DFT results

Formula & Space group & System & experiment & Functional & Atomic volume [Å3/atom] \\
\hline
CoTaO4 & P2/c & - & - & r²SCAN+U & 10.0 \\
B2 CoAl & Pm-3m & at 10 GPa & - & DFT (PBEsol) & 10.7 \\
Cs2KFe3F12 & C2/m & - & - & r2SCAN meta-GGA & 16.7 \\
gamma-TiCu & P4/nmm & at 6 gigapascals & TiCu (P4/nmm) at ambient pressure: volume = 14.22 Å³/atom (diffraction) & DFT (PBE) & 13.9 \\
orthorhombic indium monosulfide & - & - & volume = 23.29 Å³/atom (diffraction) & r²SCAN+rVV10 & 23.7 \\
Ni3InPb2 & P6/mmm & - & - & r2SCAN meta-GGA & 18.2 \\
fluorite cadmium fluoride & - & +1.5% equibiaxial strain in (001) & unstrained CdF2 (Fm-3m): volume = 13.03 Å³/atom (diffraction) & DFT (PBEsol) & 13.2 \\
wurtzite aluminum nitride & - & - & volume = 10.43 Å³/atom (diffraction) & DFT-LDA & 10.3 \\
Li4Fe2Zr2O9 & Pmma & - & - & r²SCAN+U & 11.0 \\
Li15Mn7SbO24 & C2 & - & - & r²SCAN+U & 8.6 \\
Li2MoSiO5 & P4/nmm & spin-restricted & - & r2SCAN meta-GGA & 10.4 \\
RuVF6 & R-3 & - & - & r²SCAN+rVV10 & 11.9 \\